NaSnAs in P63mc
functional: r²SCAN+rVV10
crystallographic density D_x: 4.41 g/cm3
energy relative to competing phases: 16 meV atom⁻¹
crystal binding energy relative to isolated atoms: 2.95 eV per atom

Cu1 Ge1 Mg1 in #62
functional: r²SCAN+rVV10
average 700–1350 nm optical absorption per particle volume for a small spherical nanoparticle in water: 6.3 μm² per μm³
average 400–700 nm optical absorption per particle volume for a small spherical nanoparticle in water: 13.4 μm² per μm³

Li2 O3 Ti1 in #36
functional: r²SCAN
hydrostatic piezoelectric coefficient d_h: 2.8 pC/N
lowest principal piezoelectric d coefficient (E ∥ polar axis): -8.6 pC/N
largest shear component of the piezoelectric tensor d_ij: 19.9 pC/N
maximum thickness-shear electromechanical coupling coefficient k²: 14.2 %

rocksalt MgS, under uniaxial strain of +3% in the [110] direction, other dimensions fixed
functional: HSE06@PBE
computed band gap E_g: 3.59 eV

Mg3Au2Bi in P4/mmm
functional: r²SCAN
bulk resistivity at room temperature: 13.2 uOhm cm

Cl1 Hf1 Si3 Ta1 in #63
functional: r²SCAN+rVV10
net spin moment: 0.00 μ_B/atom

Be1 Te1 in #216, P = 2 GPa
functional: HSEsol
computed minimum direct band gap: 4.443 eV
lab value: Be1 Te1 (zinc blende, F-43m) at ambient pressure: smallest direct gap = 4.1 eV (300 K, optical reflection)

Pd2As in P-62m, no spin
functional: r²SCAN+rVV10
cell volume per atom: 15.4 Å^3/atom
lab value: Pd2As (Cmc21): volume = 14.98 Å³/atom (diffraction)

Co1 Ni1 W2 in #47
functional: SevenNet-0 (machine-learned potential)
lowest zone-centre optic mode frequency (negative when imaginary): 16.67 cm^-1

Al3 Co1 Ni1 Pt1 in #99
functional: SevenNet-0 (machine-learned potential)
lowest zone-centre optic mode frequency (negative when imaginary): 47.99 cm^-1

KZnP in P63/mmc
functional: DD-RSH-CAM with spin-orbit coupling
computed DD-RSH-CAM minimum direct gap minus fundamental gap: 0.00 eV

Sr11Re4O24 in I41/a
functional: r²SCAN
remark: the magnetic order is undecided
largest local moment: 0.39 μ_B
μ_0M_s: 0.04 T